Simulation summary

compound; symmetry; case; method; remark; result; measured
orthorhombic BaTiO3(100)/hexagonal WSe2(0001); -; -; r2SCAN+rVV10; -; "work of separation (WoS) 0.507 J m-2; minimum atom–atom distance between film and substrate 2.97 angstrom"; -
CaLaV2O6; Pm; -; r2SCAN+U; -; "2p-projected electron count per O site in the occupied bands 5.0; band center ε_2p − E_VBM of occupied O states -4.35 eV"; -
Nb3WMo; C2/m; -; DFT (r2SCAN); -; "plasma frequency 6.97 eV; r.m.s. Fermi speed 6.70 ×10⁵ m/s; product of resistivity and mean free path 7.23 ×10⁻¹⁶ Ω m²; minimum plasma frequency 6.45 eV; Drude plasma energy (maximum over directions) 7.76 eV; ρλ product along the best axis 5.79 ×10⁻¹⁶ Ω m²"; -
disodium oxide; R-3m, rhombohedral; -; DFT (PBEsol); -; ΔEf -1.13 eV atom⁻¹; Na2O (Fm-3m): formation enthalpy = -418 kJ/mol, or -1.444 eV/atom (298 K, NIST-JANAF thermochemical tables)
BiGaO2S; P4mm, tetragonal; -; DFT (r2SCAN); -; effective longitudinal optical phonon frequency 49 meV; -
KSr2NbO5; Immm, orthorhombic; -; DFT (r2SCAN); -; "3p-projected electron count per K site in the occupied bands 6.0; band center ε_3p − E_VBM of occupied K states -12.40 eV; 4d-projected electron count per Nb site in the occupied bands 2.5; band center ε_4d − E_VBM of occupied Nb states -3.30 eV; 2p-projected electron count per O site in the occupied bands 5.1; band center ε_2p − E_VBM of occupied O states -1.69 eV"; -
Hf2NbSe3Te3; P1, triclinic; -; r2SCAN+D3(BJ); -; average volume per atom 27.0 Å^3/atom; -
Nb2MoO6; P-31m, trigonal; P-31m-type order, 33% pairs of dissimilar atoms; DFT (PBEsol); -; "electronic density of states near the Fermi level (within about 0.4 eV) 0.409 states/eV per atom; energy relative to the P-31m ordering with 67% unlike pairs -89.67 meV/atom"; -
lanthanum calcium borate; C2, monoclinic; -; DFT (r2SCAN); -; elastic tensor component C46 3.3 GPa; -
AuAgIn; I4mm, tetragonal; (110) surface plane, 11.2-Å-thick slab; DFT (r2SCAN); doubtful; vacuum work function 4.37 eV; -
lithium manganese(III) oxide; C2/c, monoclinic; -; r2SCAN+U; -; average volume per atom 9.2 Å^3/atom; LiMnO2 (Pmmn): volume = 9.24 Å³/atom (diffraction)
Ca2PtPd; Fm-3m, cubic; (110) surface plane, 9.7-Å-thick slab; BEEF-vdW; -; vacuum work function 3.28 eV; -